{"formula": "Zn2PdIrS5", "sg": "C2", "xc": "r2SCAN+rVV10", "theoretical density [g cm⁻³]": 6.02, "formation energy ΔEcp relative to the most competing phases [meV atom⁻¹]": 92, "crystal binding energy relative to isolated atoms [eV atom⁻¹]": 4.04, "total density of states (TDOS) at EF [per eV per atom]": 0.16}
{"formula": "Ba2CuO3", "sg": "Immm", "xc": "PBEsol+U, on the structure from r2SCAN+U", "high-frequency relative permittivity": 8.20}
{"formula": "low-cristobalite aluminium phosphate", "xc": "r²SCAN", "electron–LO-phonon coupling constant αe": 1.87, "binding energy of the electron polaron [meV]": 182, "electron polaron mass [m₀]": 0.78, "Fröhlich α (holes)": 4.31, "polaron binding energy Ep (holes) [meV]": 437, "hole-polaron mass m_pol [m₀]": 8.1}
{"formula": "CAs2O5", "sg": "P1", "xc": "r2SCAN+rVV10", "volume [Å^3/atom]": 14}
{"formula": "RaFeF6", "sg": "C2/m", "xc": "r2SCAN+U shifted to the HSE06 gap", "theoretical energy difference ΔE (absorption onset minus band gap) [eV]": 0.26, "photon energy at which the direct absorption coefficient reaches 10 μm⁻¹ [eV]": 4.51, "α_dir(589 nm) [per μm]": 0.20, "photovoltaic efficiency limit of a 0.5 μm film from direct optical transitions [%]": 9.8}
{"formula": "RbBeP", "sg": "P-6m2", "case": "in the unit cell of RbBeAs", "xc": "PET-OMAD-S (machine-learned potential)", "minimum optical phonon frequency ω_min at the Γ point (imaginary modes negative) [1/cm]": 104.3}
{"formula": "Na2UO4", "sg": "Pbam", "xc": "r²SCAN", "energy above the hull (EAH) [meV atom⁻¹]": 0.0, "crystal binding energy relative to isolated atoms [eV atom⁻¹]": 5.53, "theoretical density [g cm⁻³]": 5.97, "formation energy with SOC [eV atom⁻¹]": -2.847, "observed": "formation enthalpy -1890 kJ/mol (298.15 K, solution calorimetry); Na2UO4 (orthorhombic, Fmmm): density 5.51 g/cm³"}
{"formula": "AgIn2Sn", "sg": "P-3m1", "xc": "r²SCAN", "volume [Å^3/atom]": 26}
{"formula": "Mo2RuSi", "sg": "Immm", "case": "99Ru Mössbauer spectrum", "xc": "r²SCAN", "Ru isomer shift δ (vs. Ru metal) [mm/s]": -0.34, "quadrupole coupling eQV_zz at the Ru site [mm/s]": 0.64, "electric field gradient Vzz at Ru [×10²¹ V/m²]": 8.23, "ηQ(Ru)": 0.15}
{"formula": "KBaNbMoO6", "sg": "P-43m", "case": "double counting: following, bands: r2scan, kelvin: 600", "xc": "r2SCAN+DMFT at 600 K", "share of the density of states projected onto magnetic ions at the poorer gap edge in dynamical mean-field theory (0 if there is no gap or a wide band sets it) [%]": 0.00}
{"formula": "Gd3Y13O24", "sg": "C2", "xc": "r²SCAN", "average phonon frequency of the Gd atoms [1/cm]": 147, "average phonon frequency of the Y atoms [1/cm]": 198, "average phonon frequency of the O atoms [1/cm]": 398}
{"formula": "Ni3VO4(AsO4)", "sg": "C2/m", "xc": "r2SCAN+U", "shear modulus of elasticity [GPa]": 73.3, "Young's modulus (Y) [GPa]": 189, "negative ratio of transverse to axial strain": 0.29, "theoretical density [g cm⁻³]": 5.18, "modulus of hydrostatic compression [GPa]": 147, "Ranganathan–Ostoja-Starzewski anisotropy index": 0.03}
{"formula": "a-C19H16O7Si58 (2.457 g/cm3)", "xc": "r2SCAN+rVV10", "remark": "a learned potential made the glass; this method failed its lab check; its conductivities tend to be low", "kAF (T = 100 K) [W/m·K]": 0.363, "kAF (T = 150 K) [W/m·K]": 0.516, "kAF (T = 200 K) [W/m·K]": 0.616, "kAF (T = 250 K) [W/m·K]": 0.681, "kAF (T = 400 K) [W/m·K]": 0.781, "kAF (T = 500 K) [W/m·K]": 0.810}
{"formula": "Im-3m Nb(100) on Fm-3m PrH2(111)", "xc": "r2SCAN+rVV10", "work of separation [J/m^2]": 2.21, "smallest cross-interface atomic separation [Å]": 1.97, "work function difference (Nb minus PrH2) [eV]": 0.71}
{"formula": "Ni3O4", "sg": "Cmmm", "case": "at a temperature of 600 K", "xc": "r2SCAN+U", "frequency below which phonons contribute 50% of κL [1/cm]": 104, "frequency below which phonons contribute 90% of κL [1/cm]": 287}
{"formula": "ordered Hf0.25Zr1.75S", "sg": "Cm", "xc": "GGA-PBEsol", "volume [Å^3/atom]": 20}
{"formula": "Hg2SnSiP4", "sg": "I-4", "xc": "r²SCAN", "highest principal lattice thermal conductivity (LTC) at 300 K from an r2SCAN phonon BTE calculation [W/m·K]": 1.95}
{"formula": "GaAlCrF6", "sg": "C2", "xc": "r2SCAN+U shifted to the HSE06 gap", "photon energy at which the direct absorption coefficient reaches 1 μm⁻¹ [eV]": 4.33, "theoretical energy difference ΔE (absorption onset minus band gap) [eV]": 0.10, "photon energy at which the direct absorption coefficient reaches 10 μm⁻¹ [eV]": 7.04, "α_dir(589 nm) [per μm]": 0.00, "photovoltaic efficiency limit of a 0.5 μm film from direct optical transitions [%]": 0.0}
{"formula": "ScNiGe2", "sg": "Immm", "xc": "r²SCAN", "Sc-3d N(EF) per eV per Sc atom": 0.64, "Ni-3d N(EF) per eV per Ni atom": 0.34, "Ge-4s N(EF) per eV per Ge atom": 0.034, "Ge-4p N(EF) per eV per Ge atom": 0.21}
{"formula": "Ni2IrSb6", "sg": "P-31m", "xc": "r²SCAN", "density of states at the Fermi level with spin-orbit coupling [per eV per atom]": 0.29}
{"formula": "PbUF6", "sg": "Fm-3m", "xc": "r2SCAN+U", "energy separation to the next valence band of the same spin [eV]": 0.16, "energy spacing ΔE between the α- and β-spin valence-band tops [eV]": 2.33}
{"formula": "β-indium monoselenide", "case": "[11-20] axis strained uniaxially by -0.5%", "xc": "HSE06+D3", "theoretical lowest direct bandgap [eV]": 1.308, "observed": "unstrained InSe (P63/mmc): band gap 1.34 eV (single crystal, 17 K, optical absorption edge)"}
{"formula": "Si2ON2 (disilicon dinitride oxide)", "sg": "Cmc2_1", "xc": "revPBE", "elastic tensor component C33 [GPa]": 311, "elastic tensor component C44 [GPa]": 130, "elastic tensor component C66 [GPa]": 73.3}
{"formula": "SrSnS2F", "sg": "P4/nmm", "xc": "r²SCAN", "volume [Å^3/atom]": 21}
{"formula": "Sc2Pt4GaSn", "sg": "Amm2", "xc": "r²SCAN", "unscreened Drude plasma energy [eV]": 3.45, "smallest principal value of unscreened ħω_p [eV]": 2.62, "lowest bulk plasmon energy [eV]": 11.98, "solar absorptance of an opaque sample [%]": 47, "light transmittance τv of a 10 nm layer [%]": 27, "hyperbolic bandwidth [eV]": 0.06}
{"formula": "alpha-La2WO6", "case": "hydrogen at an interstitial site (H_i)", "xc": "DD-RSH-CAM", "charge-state transition level (1+/0) referenced to the VBM [eV]": 4.29, "charge-state transition level (1+/0) under the CBM [eV]": 1.32, "charge-state transition level (0/1-) referenced to the VBM [eV]": 4.78, "charge-state transition level (0/1-) under the CBM [eV]": 0.84}
{"formula": "CuGaSTe", "sg": "R3m", "xc": "r2SCAN+D3(BJ)", "formation energy [eV atom⁻¹]": -0.3}
{"formula": "P-42_1m BaS3(101) on an I-42d CuGaSe2(101) substrate", "xc": "r2SCAN+rVV10 with HSE06 band edges", "band offset VBM(BaS3) − VBM(CuGaSe2) [eV]": -0.521, "band offset CBM(BaS3) − CBM(CuGaSe2) [eV]": 0.567}
{"formula": "V5NiRh4", "sg": "Pmmm", "xc": "r²SCAN", "intraband plasma frequency [eV]": 3.92, "Fermi velocity vF (rms) [×10⁵ m/s]": 3.08, "electrical resistivity times electron MFP [×10⁻¹⁶ Ω m²]": 10.8, "lowest Drude plasma frequency [eV]": 2.97, "ωp,max [eV]": 4.61, "product of resistivity and electron mean free path along the most favourable axis [×10⁻¹⁶ Ω m²]": 7.97}
{"formula": "monoclinic HfO2", "sg": "P21/c", "case": "In on Hf's site next to Sn on Hf's site", "xc": "HSE06", "remark": "the host may rearrange around In_Hf–Sn_Hf(+1)", "net spin magnetic moment ms at defect charge +1 [μ_B]": 2}
{"formula": "Sc3Pt2Si4", "sg": "C2/m", "xc": "r²SCAN", "elastic constant C44 [GPa]": 54.9, "elastic constant C55 [GPa]": 76.9, "elastic constant C66 [GPa]": 73.5, "elastic constant C15 [GPa]": -24.1, "elastic constant C25 [GPa]": -25.2, "elastic constant C35 [GPa]": -38.6}
{"formula": "Cu2CdPbS2Se2", "sg": "Fmm2", "xc": "GGA-PBEsol", "formation energy [eV atom⁻¹]": -0.3}